Computed values

When digallium pentatelluride (C2/m, monoclinic) is calculated with rVV10, the computed Eg is 0.33 eV. When Ga2Te5 (I4/m) is measured, the smallest direct gap is 1.36 eV (film, optical absorption corrected for scattering).
When Ni3PtGe2 (P4mm) is calculated with r2SCAN, the bulk modulus B0 is 192 GPa.
We ran HSE06 on a thin film exposing the (11-20) face of MgCuAs (around 8 Å in thickness, indices relative to the ordered structure's axes, outermost Mg exchanged for Hg) and found that its computed Eg is 0.73 eV.
We ran r2SCAN on Ba3MgIn2 (P4/mmm, tetragonal) and found that its lightness (L*) is 82, its a* (CIELAB colour) is -2, its CIELAB b* is 7 and its CIELAB chroma is 7.
We ran r2SCAN+U on YTi2O5 (Cc, monoclinic) and found that its cell volume per atom is 12.1 Å³ per atom.
We ran r2SCAN on FeNiPt2 (Pmmm) and found that its logarithmic volume derivative of the magnetic moment is 0.49 and its bulk modulus (K) is 223 GPa.
When Rb3TlCu2Nb2O2Te6 (P21, monoclinic) is calculated with HSEsol, the formation enthalpy is -1.01 eV per atom.
We ran r2SCAN+U on monoclinic Ba2CoSi2O7 and found that its number of 5p electrons per barium atom in filled states is 5.9, its barycentre of the filled part of the Ba 5p band referenced to the valence band edge Ev is -11.24 eV, its number of 3d electrons per cobalt atom in filled states is 7.2, its barycentre of the filled part of the Co 3d band referenced to the valence band edge Ev is -2.49 eV, its number of 3p electrons per silicon atom in filled states is 0.9 and its barycentre of the filled part of the Si 3p band referenced to the valence band edge Ev is -4.79 eV.
We ran r2SCAN on Zr4Pd2N (Fd-3m, cubic) (remark: metallic, and in good metals electrons carry most of the heat) and found that its electronic thermal conductivity from the Wiedemann–Franz law at 300 K is 4.8 W/(m·K), its B/G ratio is 2.69, its longitudinal acoustic velocity is 5.52 km s⁻¹, its transverse acoustic velocity is 2.75 km s⁻¹, its average sound speed v_avg is 3.09 km s⁻¹, its θ_Debye is 355 K and its glass limit of κ_lat is 0.91 W/(m·K).
We ran r2SCAN+rVV10 on Sr2SbCl (I41/amd, tetragonal) and found that its electron band mass is 0.40 m_e.
When In3(PO4)2(100) (I-43d, cubic) (terminated by a half layer of O over P, 2 O, 3 In, 2 O, P, 4 O and P) is calculated with r2SCAN, the WF is 5.65 eV.
When Rb4AuO (Cmcm, orthorhombic) is calculated with r2SCAN+rVV10, the imaginary part of the interband dielectric function at 3 eV is 0.73 and the imaginary part of the interband dielectric function at 5 eV is 2.7.